HSE06 predicts that tetragonal Lu5Ru4In (space group #123) has a bulk modulus K of 105 GPa. r2SCAN gives tetragonal La2Mg (space group #139) a bulk modulus K of 30 GPa. r2SCAN predicts that monoclinic TeSe3O9 (space group #9) has a bulk modulus K of 22 GPa. r2SCAN gives cubic Ga4P3N (space group #221) (at the lattice parameters of Ga4As3N) a bulk modulus K of 64 GPa. r2SCAN gives Nd4Ni4In (space group Immm) a bulk modulus K of 67 GPa. r2SCAN predicts that tetragonal MgInAlTe4 (space group #82) has a bulk modulus K of 27 GPa. r2SCAN+rVV10 gives CuSO4 (space group P21/m) a bulk modulus K of 28 GPa. r2SCAN predicts that Ti8CN2 (space group C2/m) has a bulk modulus K of 162 GPa. PET-MAD-S 1.6+D3(BJ) (machine-learned potential) predicts that rhombohedral Ba2AuAs (space group #166) has a bulk modulus K of 30 GPa. r2SCAN predicts that tetragonal Y2PtN2 (space group #139) has a bulk modulus K of 164 GPa. PET-OMat-S (machine-learned potential) predicts that CsK2Au3 (space group P4/mmm) has a bulk modulus K of 13 GPa. PBE, Reuss's bound, as under hydrostatic pressure predicts that BaV2O6·H2O (space group P212121) has a bulk modulus K of 20 GPa. PET-OMat-S (machine-learned potential) gives In4GaN2Sb3 (space group R3m) a bulk modulus K of 47 GPa. r2SCAN gives Pd12GaBi3 (space group P4/mmm) a bulk modulus K of 148 GPa. r2SCAN gives orthorhombic ScRh2Sn2 (space group #59) a bulk modulus K of 131 GPa. r2SCAN+U gives orthorhombic Sr2Pb2CuFeO6 (space group #26) a bulk modulus K of 77 GPa. r2SCAN gives hexagonal Ni2HfSb (space group #194) a bulk modulus K of 165 GPa. RPBE predicts that PdCrO2 delafossite has a bulk modulus K of 154 GPa. r2SCAN+D3(BJ) gives monoclinic InAsS (space group #12) a bulk modulus K of 21 GPa. LDA gives cubic Cs2SiH6 (space group #225) a bulk modulus K of 24 GPa. r2SCAN gives ZrMoB2 (space group Amm2) a bulk modulus K of 240 GPa. r2SCAN+U predicts that rhombohedral Mn3WO6 (space group #148) has a bulk modulus K of 138 GPa. PBEsol predicts that rhombohedral Ba2PtSe (space group #166) has a bulk modulus K of 42 GPa. r2SCAN+rVV10 gives wurtzite CdS (space group #186) a bulk modulus K of 63 GPa. Experiment gives it a bulk modulus of 62 GPa (wurtzite, 298 K). r2SCAN gives orthorhombic Sc2Rh2In (space group #71) a bulk modulus K of 124 GPa. r2SCAN+rVV10 predicts that hexagonal MgAuGa (space group #189) has a bulk modulus K of 91 GPa. r2SCAN+rVV10 predicts that tetragonal La2Pd2Te (space group #127) has a bulk modulus K of 80 GPa. r2SCAN+U predicts that monoclinic Sr2FeAl3O8 (space group #4) has a bulk modulus K of 77 GPa. r2SCAN predicts that cubic TaFeIrAl (space group #216) has a bulk modulus K of 226 GPa. PBEsol predicts that hexagonal Sc6FeAs2 (space group #189) has a bulk modulus K of 90 GPa. r2SCAN predicts that monoclinic Ir2SnP (space group #14) has a bulk modulus K of 115 GPa. PBEsol predicts that Na2O (space group Pnma) has a bulk modulus K of 45 GPa. Experiment gives Na2O (Fm-3m) a bulk modulus of 55.6 GPa (synchrotron powder X-ray diffraction in a diamond anvil cell).